Computed values

At the MEAM (force field) level, CSi5 [P-6m2, hexagonal] (-1% axial strain in the [1-100] direction) shows an average volume per atom of 16.5 Å^3/atom. At the DFT (r2SCAN) level, AlAsGaSb [P3m1, trigonal] shows an average volume per atom of 25.9 Å^3/atom. According to hybrid DFT (HSE06), LaScCS [R3m] has an average volume per atom of 19.1 Å^3/atom. At the DFT (r2SCAN) level, a random alloy of IrRhP [Fm-3m, cubic] shows an average volume per atom of 14.1 Å^3/atom. According to DFT (r2SCAN), N6Ta5 [P6_3/mcm, hexagonal] has an average volume per atom of 11.0 Å^3/atom. Experimentally, it has a volume of 10.92 Å³/atom (diffraction). At the DFT (r2SCAN) level, CrRh4Zn3 [Pmmm, orthorhombic] shows an average volume per atom of 13.4 Å^3/atom. According to DFT (r2SCAN), tantalum pentoxide (Ta2O5) [Cmmm, orthorhombic] ((001) in-plane biaxial strain of -1%) has an average volume per atom of 13.5 Å^3/atom. In experiments on unstrained Ta2O5 (Pmmm), the volume is 12.73 Å³/atom (diffraction). At the PET-OMat-S (machine-learned potential) level, BiSbU [P4/nmm, tetragonal] ((001) in-plane biaxial strain of +1.2%) shows an average volume per atom of 29.3 Å^3/atom. According to DFT (r2SCAN), Au4Mg3Zn [P4/mmm, tetragonal] has an average volume per atom of 17.0 Å^3/atom. At the DFT (r2SCAN) level, Ga3La3Mn [C2/m, monoclinic] shows an average volume per atom of 25.9 Å^3/atom. At the PET-OMat-S (machine-learned potential) level, Cd3In2MnRh6 [Cmmm, orthorhombic] shows an average volume per atom of 16.4 Å^3/atom. According to DFT (r2SCAN), ZnTa2O5 [Pmmm] has an average volume per atom of 14.2 Å^3/atom.